First-principles data

At the DFT (PBEsol) level, the (010) surface of La2NiTiO6 (P21/c) (5.5 Å film) shows a conduction band minimum below the vacuum level of 3.90 eV. According to DFT (r2SCAN), monoclinic CdSbO2I (P2_1/m) has a softest optical mode frequency at q = 0 (negative if unstable) of 41.42 cm-1. According to rVV10, a 2D form of PbAt2 (two monolayers stacked with a 180° twist, astatine above lead) has a bilayer E_bind per unit area of 0.278 J m⁻². According to hybrid DFT (HSE06), monoclinic IrI3 (C2/m) has a calculated Eg^dir of 2.25 eV, a calculated band gap in the presence of spin-orbit coupling of 2.17 eV and a calculated direct gap Eg,dir with spin-orbit coupling included of 2.17 eV. In the lab, IrI3 (C2/m) shows a band gap of 1.49 eV (powder, 295 K, diffuse reflectance). At the DFT (r2SCAN) level, tetragonal MgAu14Ga (P4/mmm) shows an average Bader volume of Mg of 5.5 Å^3, an average Bader volume of Au of 18.5 Å^3 and an average Bader volume of Ga of 12.8 Å^3. At the DFT (r2SCAN) level, W in place of Ni at the interface of NiSi(100) on Si(111) (1.3×10¹⁴ per cm²) (remark: an idealized interface; this method failed its lab check) shows a ΔΦBn (doped − undoped) of -0.01 eV. According to DFT (r2SCAN), orthorhombic Pa3Ni4Si4 (Immm) has a Fermi-level DOS projected onto Pa 6d orbitals (per eV per Pa atom) of 0.47, a Fermi-level DOS projected onto Pa 5f orbitals (per eV per Pa atom) of 1.35, a Fermi-level DOS projected onto Ni 3d orbitals (per eV per Ni atom) of 0.38 and a Fermi-level DOS projected onto Si 3p orbitals (per eV per Si atom) of 0.20. At the DFT (r2SCAN) level, Li4OCl2 (I4/mmm) shows an energy above the hull (EAH) of 14 meV per atom, a cohesive energy Ec of 3.70 eV atom⁻¹ and a ρ_calc of 2.06 g cm⁻³. At the DFT (r2SCAN) level, Zr2CoAs (Amm2) shows a Fermi-level DOS projected onto Zr 4d orbitals (per eV per Zr atom) of 0.60, a Fermi-level DOS projected onto Co 3d orbitals (per eV per Co atom) of 0.44, a Fermi-level DOS projected onto As 4s orbitals (per eV per As atom) of 0.006 and a Fermi-level DOS projected onto As 4p orbitals (per eV per As atom) of 0.032. According to SevenNet-l3i5 (machine-learned potential), rhombohedral ZnPbF6 (R-3) has a formation enthalpy of -2.12 eV atom⁻¹. At the r2SCAN+rVV10 level, a CdBr2 (0001) [4H polytype]/InSe (0001) [P6_3/mmc] stack shows an ideal work of separation of 0.229 J m⁻², a minimum interfacial distance of 3.90 Å and an interface dipole of -0.0615 eV. At the r2SCAN+rVV10 level, amorphous 46HfO2–29ZrO2–25BaO (mol%) (remark: a learned potential made the glass; this method failed its lab check; its conductivities tend to be low) shows a thermal conductivity (Allen-Feldman, 600 K) of 0.752 W/m·K. According to DFT (r2SCAN), rhombohedral AlSiSe (R-3m) has a ρ_calc of 3.08 g cm⁻³, a signed distance to the hull of all other phases (positive above) of -25 meV per atom and a cohesive energy Ec of 4.19 eV atom⁻¹. According to DFT (PBEsol), tetragonal Zr6Sn2O (P4/mnc) has a net spin moment of 0.00 Bohr magnetons per atom. At the DFT (r2SCAN) level, orthorhombic Sr2Ir3Sn5 (Ibam) shows a plasma frequency of 2.40 eV, an rms band velocity at the Fermi level of 3.50 ×10⁵ m/s, a resistivity–mean free path product (ρλ) of 32.5 ×10⁻¹⁶ Ω m², a lowest free-carrier plasma energy of 2.09 eV, a highest plasma frequency ωp in any direction of 2.56 eV and a ρλ product along the best axis of 28.5 ×10⁻¹⁶ Ω m². According to r2SCAN with HSE06 band edges, a C_O center in trigonal Ba3P6O6N8 (P-3) (remark: further charges may be stable) has a number of unpaired spins in charge state -2 of 0.00.